Calculated properties

According to HSE06, Y3AlN (Pm-3m, no. 221) has a DOS near EF (about ±0.4 eV) of 0.343 states/eV per atom.
At the MVS level, CrPt3 (I4/mmm, no. 139) (AFM stacking of FM (110) layers) shows a DOS near EF (about ±0.4 eV) of 0.985 states/eV per atom and a maximum local spin moment of 3.389 μ_B. In experiments on CrPt3 (Pm-3m), the ordered moment is 2.88 μB (for Cr, polarized neutron diffraction).
At the HISS level, NiAl2 (Fm-3m, no. 225) (remark: doubtful) shows a DOS near EF (about ±0.4 eV) of 0.280 states/eV per atom.
At the HSE06 level, substitutional Pb on the Ag site (Pb_Ag) (site 3 of 4) in Au5Ag4In6 (Cm, no. 8) (on 1 of 12 sublattice sites) shows a DOS near EF (about ±0.4 eV) of 0.312 states/eV per atom.
According to AM05, Pd substituting for Ti in Ti2InN (P63/mmc) (1 in 16) has a DOS near EF (about ±0.4 eV) of 0.497 states/eV per atom.
At the SCAN+rVV10 level, Gd substituting for Y in YPd5Te (P4/mmm) (1 in 4) shows a DOS near EF (about ±0.4 eV) of 0.341 states/eV per atom, a spin polarization near EF of -0.01 %, a net spin magnetization integrated over the cell of 7.108 μ_B and a maximum local spin moment of 6.916 μ_B.
At the r²SCAN+rVV10 level, Hf2Pt8AlNi5 (Cm, no. 8) (middle dopant pair) shows a DOS near EF (about ±0.4 eV) of 0.650 states/eV per atom, a spin polarization near EF of -38.88 %, a net spin magnetization integrated over the cell of 8.841 μ_B and a maximum local spin moment of 0.990 μ_B.
At the PBEsol level, substitutional Pd on the Al site (Pd_Al) (next to 8 Al and 4 Ti) in HfGa2-type TiAl2 (6.25% Pd-doped) shows a DOS near EF (about ±0.4 eV) of 0.486 states/eV per atom.
According to HSE06, Pd5Ag7Sn3Sb (Pm) has a DOS near EF (about ±0.4 eV) of 0.315 states/eV per atom.
At the PBEsol level, substitutional Sc on the Ir site (Sc_Ir) in IrGe4 (P3121, no. 152) (16.7% Sc-doped) shows a DOS near EF (about ±0.4 eV) of 0.320 states/eV per atom.
At the HSE06 level, Gd3ZrO (P-4m2, no. 115) (-4.5% [001] uniaxial strain, lateral dimensions fixed) shows a DOS near EF (about ±0.4 eV) of 0.643 states/eV per atom, a maximum local spin moment of 7.151 μ_B, an energy difference ΔE with respect to the unstrained lattice of 21.78 meV/atom and a uniaxial stress σ (positive in tension) of -6.853 GPa.
At the HSE06 level, Pb substituting for Ge (next to 6 Pd and 3 Ti) in TiPdGe (P-62m) (16.7% Pb) (remark: doubtful: the average over energy may be far from the value at the Fermi level itself, and can even change the other way) shows a DOS near EF (about ±0.4 eV) of 0.379 states/eV per atom.